Simulation summary

β-anhydrous oxalic acid by r2SCAN+D3(BJ) (remark: doubtful) → V/N 9 A^3/atom [expt.: volume 9.65 Å³/atom (192 K, diffraction)]
Ba2 O1 S1 (Pmn2_1, #31) by HSE06 hybrid DFT → electronic part of the relative permittivity (ε_el) 4.08, optical refractive index 2.02, linear birefringence 0.012, sub-gap reflectivity R 0.114, high-frequency polarizability α_∞ 13.0 Å³ per formula unit
Bi1 In1 Pd6 (P4/mmm, #123) by r2SCAN meta-GGA → single-crystal elastic constant C11 210 GPa, single-crystal elastic constant C12 125 GPa, single-crystal elastic constant C13 125 GPa, single-crystal elastic constant C33 207 GPa, single-crystal elastic constant C44 64.4 GPa, single-crystal elastic constant C66 63.0 GPa
Cr1 V1 (Imma, #74) by r2SCAN meta-GGA → g(E_F) 0.91 per eV per atom
F2 Mg1 Mn2 O8 P2 (P-1, #2) by HSE06 hybrid DFT → calculated energy band gap 3.3 eV
BaCaTe2 (I41/amd) by r2SCAN+rVV10 → mean Bader charge on barium atoms 1.39 e, mean Bader charge on calcium atoms 1.51 e, mean Bader charge on tellurium atoms -1.45 e
C9H18F3O3STe2 (P-1, #2) by r2SCAN+rVV10 → calculated minimum vertical gap between the valence and conduction bands 1.60 eV, calculated E_g (with SOC) 1.62 eV
ScTaCo6 (Fm-3m), (110) surface by r2SCAN meta-GGA → WF 4.4 eV
VO(SO4)·3H2O (P2_1/c, #14) by r2SCAN+U+rVV10 → Curie temperature T_C 0.31 K, T_MFA 0.84 K, Weiss temperature θ_W 0.84 K, magnon band width 0.81 meV, spin-wave stiffness 0.94 meV Å², micromagnetic exchange constant 0.00 pJ/m
C12H16CaCl2N4O4 (C2/c, #15) by r2SCAN+rVV10 → carbon 2p occupation number per atom 2.7, occupied C 2p band centre relative to the VBM -4.42 eV, oxygen 2p occupation number per atom 4.9, occupied O 2p band centre relative to the VBM -3.05 eV, nitrogen 2p occupation number per atom 3.9, occupied N 2p band centre relative to the VBM -3.93 eV
Cs1 S3 Sn1 (P-1, #2) by r2SCAN+rVV10 → RMS atomic displacement (Cs, a axis, 298 K) 0.156 Å, square root of the b-axis mean-square displacement of Cs at 298 K 0.193 Å, Cs c-axis RMS displacement at 298 K 0.200 Å, RMS atomic displacement (Sn, a axis, 298 K) 0.103 Å, square root of the b-axis mean-square displacement of Sn at 298 K 0.175 Å, Sn c-axis RMS displacement at 298 K 0.123 Å
barium aluminum sulfide (Cccm, #66) by r2SCAN+rVV10 and r2SCAN → electron polaron coupling constant α 1.94, E_b (electron polaron) 66 meV, electron effective mass including polaronic renormalisation 1.0 m_0, hole–LO-phonon Fröhlich coupling α_h 2.76, hole-polaron binding energy E_b 95 meV
Ca2 Ni1 Rh1 Zn1 (Imm2, #44) by r2SCAN meta-GGA → V/N 19 A^3/atom
Ba3Ga3TaSi2O14 (P321) by r2SCAN meta-GGA (remark: signs depend on the cell's orientation) → piezoelectric stress constant (e11) -0.47 C/m2, piezoelectric stress constant (e14) -0.02 C/m2
Mg2 Ti3 (R-3m, #166), (0001) in-plane biaxial strain of -2.4% by r2SCAN+D3(BJ) → V/N 18 A^3/atom
S2 Se2 Te1 Ti1 (P-1, #2), (100) in-plane biaxial strain of +1.2% by HSE06+D3(BJ) → calculated direct band gap 0.375 eV, energy relative to the unstrained structure 2.024 meV/atom, avg. in-plane stress (+ = tension) 1.169 GPa
Al4 N1 P3 (R3m, #160), (11-20) surface plane, 5.5-Å-thick slab by HISS → calculated energy band gap 1.6 eV
Ba1 Se4 Sn2 Sr1 (P2/m, #10) by DFT (PBEsol) (remark: without LO-TO splitting) → top zone-centre optical mode 146 cm⁻¹
Ir1 S1 Sn1 (P2_1/c, #14) by r2SCAN with spin–orbit coupling (remark: The undoped crystal's own electrons and holes change the coefficient by 10 μV/K or more up to 10¹⁹ per cm³ at 600 K and up to 10¹⁹ at 900 K, and the second set's often at heavier doping and lower temperature too. Those values hang on the gap, and on giving electrons and holes the same relaxation time. r2SCAN usually makes a gap too narrow. HSE06 gives these bands a gap of 0.70 eV) → Seebeck coefficient at zero doping and 300 K with 1/τ(E) ∝ DOS(E) 335 μV/K, Seebeck coefficient at zero doping and 600 K with 1/τ(E) ∝ DOS(E) 254 μV/K, Seebeck coefficient at zero doping and 900 K with 1/τ(E) ∝ DOS(E) 193 μV/K
Hg2 S3 Zn1 (Cc, #9) by SevenNet-0 (machine-learned potential) → formation energy from the elements -0.3 eV/atom
chalcopyrite zinc germanium diarsenide, (110) in-plane biaxial strain of +3.6% by PET-OMat-S (machine-learned potential) → V/N 25 A^3/atom [expt.: unstrained ZnGeAs2 (I-42d): volume 22.40 Å³/atom (diffraction)]
Au2 Ti1 (I4/mmm, #139) by LAK → spin contribution to the Ti magnetic moment 0.78 Bohr magnetons
zirconium trisulphide (P2_1/m, #11), N-for-S substitution, 2e Wyckoff site, (x, y, z) = (0.63, 0.25, 0.83) by r2SCAN+rVV10 with HSE06 band edges → N_unpaired (q = +2) 1, N_unpaired (q = +1) 0.00, N_unpaired (q = 0) 1, N_unpaired (q = -1) 0.00
amorphous titanium germanium hafnium lanthanum oxide (Ti0.36Ge0.31Hf0.26La0.07O1.965) by r2SCAN with HSE06's shift (remark: a learned potential made the glass) → calculated optical band gap E_g from the Tauc plot 4.533 eV, n(633 nm) 2.047